DFT results

formula & symmetry & system & functional & remark & result & experiment \\
\hline
Hf$_{3}$Zr$_{2}$Ga$_{3}$ & P6$_{3}$/mcm & - & DFT (r2SCAN) & - & density of electronic states at ε$_{F}$ 0.61 per eV per atom & - \\
MgW$_{2}$Rh$_{9}$ & P4/mmm & - & DFT (r2SCAN) & - & shear elastic modulus 142 GPa; Young's modulus 359 GPa; lateral contraction ratio ν 0.26; mass per unit volume 12.9 g/cm^3; incompressibility K 253 GPa; universal anisotropic index 0.33 & - \\
Pd$_{2}$HfGa & Pmmn & - & DFT (r2SCAN) & - & nearest-neighbour Pd–Ga distance 2.69 Å; nearest-neighbour Pd–Hf distance 2.76 Å & - \\
Sr$_{3}$Al$_{2}$Si$_{2}$ & Immm & (011) facet, terminated by a half-occupied layer of Sr over Sr and Si & DFT (r2SCAN) & - & outward displacement of the outermost Sr atoms relative to the slab centre -0.17 Å & - \\
AlPO4 & Cmcm & - & DFT (r2SCAN) & - & V/N 10 Å³ per atom & AlPO4 (P3121): volume 12.89 Å³/atom (diffraction) \\
Mg$_{2}$CdO$_{3}$ & P$\bar{3}$m1 & - & DFT (r2SCAN) & - & incompressibility 158 GPa & - \\
Y$_{6}$FeAl$_{2}$ & P$\bar{6}$2m & - & r2SCAN with spin–orbit coupling & - & spin contribution to the magnetization 0.06 T & - \\
Cu$_{2}$MgAsSe$_{4}$ & I$\bar{4}$2m & - & DFT (r2SCAN) & - & bare conduction-electron plasma energy E$_{p}$ 1.77 eV; smallest principal value of unscreened ħω_p 1.55 eV; lowest bulk plasmon energy 16.79 eV; interband absorption edge 0.39 eV; percentage of solar radiation absorbed by an opaque slab 70 %; T$_{vis}$ of a 10 nm film 43 % & - \\
NiPtF$_{6}$ & R$\bar{3}$ & - & PBEsol+U & - & largest ω$_{LO}$ among the polar modes 634 cm⁻¹ & - \\
HfMoGa & Imma & - & DFT (r2SCAN) & - & enthalpy of formation -0.4 eV atom⁻¹ & - \\
amorphous Ga$_{13}$Ge$_{25}$Se$_{62}$ & - & - & r2SCAN+rVV10 & a learned potential made the glass & mean Born effective charge of gallium 2.41 e; mean Born effective charge of germanium 2.38 e; mean Born effective charge of selenium -1.45 e & - \\
SiAs4Se8 & P-4 & - & derived from diffusion Monte Carlo on cohesion (with LDA's fixed nodes) and from the RPA on formation and cohesion (on r2SCAN's orbitals) & - & RPA underbinding in the cohesive energy 0.15 eV atom⁻¹ & - \\
TlSrCeCl6 & P-31c & - & r2SCAN+U & - & enthalpy of formation -2.4 eV atom⁻¹ & - \\
AgMg$_{2}$InS$_{4}$ & Cm & - & hybrid DFT (HSE06) & - & V/N 24 Å³ per atom & - \\
cotunnite-type ThO$_{2}$ & - & - & DFT (r2SCAN) & - & incompressibility 170 GPa & ThO2 (Fm-3m): bulk modulus 195.3 GPa \\
Pd$_{4}$InSi & Pnma & (102) facet & DFT (r2SCAN) & - & workfunction 4.3 eV & - \\